Computed values

Within DFT (PBEsol), YZn2Al (space group Fm-3m, #225) is found to have an electrical resistivity of a square nanowire 8 nm wide at 300 K of 44.6 μΩ cm.

Within DFT (PBEsol), α-Li2O (pressurized to 2 GPa) is found to have a lowest optical phonon frequency at Γ (imaginary shown as negative) of 469.9 cm⁻¹ and a κ_l,avg (300 K) of 25.17 W/(m K).

Experimentally, unstrained BeO (P63mc) has a band gap of 10.5 eV. Within GW (G0W0@PBEsol), α-BeO (-0.5% isotropic strain within the (0001) plane) is found to have a calculated band gap of 10.51 eV.

Within HSEsol, BaMg4PbSb2 (space group P4/mmm, #123) is found to have a calculated E_g (direct) of 0.67 eV, a density ρ of 4.96 g/cc and a formation energy with respect to competing phases of 40 meV atom⁻¹.

As measured, PtZn (P4/mmm) has a volume of 14.40 Å³/atom (diffraction). L10 PtZn was studied in optB88-vdW, where its volume equals 14.8 Å³ per atom.

Within r2SCAN meta-GGA, Li5CaYbBi3 (space group I4mm, #107) is found to have a ΔH_f of -0.79 eV atom⁻¹.

Within DFT (PBEsol), LuRhAl5 (space group P4/mmm, #123) is found to have an electrical resistivity of a square nanowire 8 nm wide at 300 K of 20.9 μΩ cm.

Within r2SCAN+rVV10, Ir2AlSi2 (space group P-3m1, #164) is found to have a magnetic moment per atom of 0.00 μB per atom.

Within r2SCAN+rVV10, RbLuTeS (space group R3m, #160) is found to have a density ρ of 5.77 g/cc, a formation energy with respect to competing phases of 44 meV atom⁻¹ and an atomisation energy per atom of 4.55 eV atom⁻¹.

Within r2SCAN+rVV10, Re3SbTe3 (space group P-1, #2) is found to have a ΔH_f of -0.04 eV atom⁻¹.

Within r2SCAN, averaged at 300 K, SnI2 (space group Pmma, #51) is found to have an avg. m_h* of 1.14 mₑ.

Within r2SCAN meta-GGA, LiDyTi2O6 (space group Pmn21) is found to have a formation energy with respect to competing phases of 43 meV atom⁻¹.

Within DFT (PBE), SrIn2P2 (space group P63/mmc, #194) is found to have a calculated band gap of 0.41 eV.

Within rSCAN, Na3As-type Na3Sb (+2% biaxial strain in (0001), no Poisson relaxation) is found to have a directionally averaged hole effective mass (harmonic mean) of 0.291 mₑ, a strain energy E_s of 4.015 meV atom⁻¹ and an average in-plane stress (σ_xx + σ_yy)/2 (tensile > 0) of 1.048 GPa.

Within r2SCAN meta-GGA, YScCu2Sn (space group P42/mnm, #136) (NM calculation) is found to have a ΔH_f of -0.46 eV atom⁻¹.

PbAl3Te4 (space group R-3m, #166) was studied in r2SCAN+rVV10, where its volume equals 33.1 Å³ per atom.

LiVAs (space group P4/nmm) was studied in r2SCAN meta-GGA, where its maximum on-site magnetic moment equals 1.17 μB, its magnetization equals 0.00 T, its absolute spin polarisation at the Fermi level equals 0.0 % and its energy of the lowest non-ferromagnetic order relative to the ferromagnetic state equals -72 meV per magnetic atom.

Within r2SCAN meta-GGA, Sr5Pb3 (space group I4/mmm, #139) is found to have a density ρ of 6.013 g/cc, a ⟨d_NN⟩ of 3.707 Å, a lattice constant a of 7.533 Å, a cell parameter along the c axis of 10.31 Å, an average distance from Sr to its 12 nearest neighbors of 3.727 Å and an average distance from Pb to its 12 nearest neighbors of 3.727 Å.

Pb2MnF6 (space group Fmm2, #42) was studied in r2SCAN+U, where its volume equals 15.2 Å³ per atom.

In experiments on unstrained TaCo2Al (L2_1, Fm-3m), the saturation moment per atom is 0.375 μB. Within DFT (PBE), TaCo2Al (space group P4/mmm, #123) (in the unit cell of TaRu2Al) is found to have a magnetic moment per atom of 0.51 μB per atom.

SrBiAlO4 (space group Cm, #8) was studied in r2SCAN meta-GGA, where its density ρ equals 7.23 g/cc, its formation energy with respect to competing phases equals 75 meV atom⁻¹ and its atomisation energy per atom equals 5.24 eV atom⁻¹.

As measured, Ba2ScSbO6 (tetragonal) has a density of 6.54 g/cm³. double perovskite Ba2ScSbO6 was studied in r2SCAN meta-GGA, where its density ρ equals 6.42 g/cc, its formation energy with respect to competing phases equals -126 meV atom⁻¹ and its atomisation energy per atom equals 5.72 eV atom⁻¹.

Within r2SCAN+rVV10, the ZrTeSe(20-1) surface (space group C2/m, #12) is found to have a surface energy γ of 0.25 J/m^2.

Within DFT (PBEsol), TaMo2 (space group I4/mmm, #139) is found to have a DOS near E_F (about ±0.2 eV) of 0.419 states/eV per atom, a mean Fermi velocity ⟨v_F⟩ of 8.095 10⁵ m/s, an arithmetic mean of the Voigt and Reuss shear moduli of 116.6 GPa, an isotropic Young's modulus in the Voigt–Reuss–Hill (VRH) scheme of 304.3 GPa, a Poisson's ratio (Voigt–Reuss–Hill average) of 0.305 and a longitudinal wave velocity of the polycrystalline aggregate of 5.680 km s⁻¹.

GaAs (space group P63mc, #186) (in the unit cell of GaP) was studied in DFT (PBE), where its lowest optical phonon frequency at Γ (imaginary shown as negative) equals 45.89 cm⁻¹.

Within r2SCAN meta-GGA, BaSnV2O8 (space group C2/m, #12) is found to have a ΔH_f of -2.61 eV atom⁻¹.

Cs2LiYF6 (space group Fm-3m, #225) was studied in HSE06 hybrid DFT, where its ΔH_f equals -3.45 eV atom⁻¹.

As8O11 (space group P1, #1) was studied in r2SCAN with independent particles and G0W0's gap, at long wavelengths, where its Δn(ω→0) in the IPA equals 0.106.

PbTeS3 (space group Pnma, #62) was studied in r2SCAN+rVV10, where its formation energy with respect to competing phases equals 12 meV atom⁻¹.

SrNi4Ge3 (space group P4/mmm, #123) was studied in r2SCAN meta-GGA, where its K_0 equals 101 GPa.

Li2(NH2)Br (space group Cmm2, #35) was studied in the Bethe-Salpeter equation (on r2SCAN's bands), where its BSE binding energy of the lowest singlet exciton equals 0.885 eV, its E(first bright exciton) − E(S_1) equals 0.000 meV, its total oscillator strength of the first bright excitonic transition equals 2.25 per nm³, its f_osc (first bright exciton, optimal polarization) equals 6.7 per nm³ and its ΔE_ST equals 254.3 meV.

Experiment gives AuPS4 (P-1) a volume of 26.50 Å³/atom (diffraction). AuPS4 (space group Ibam) was studied in r2SCAN meta-GGA, where its volume equals 28.5 Å³ per atom.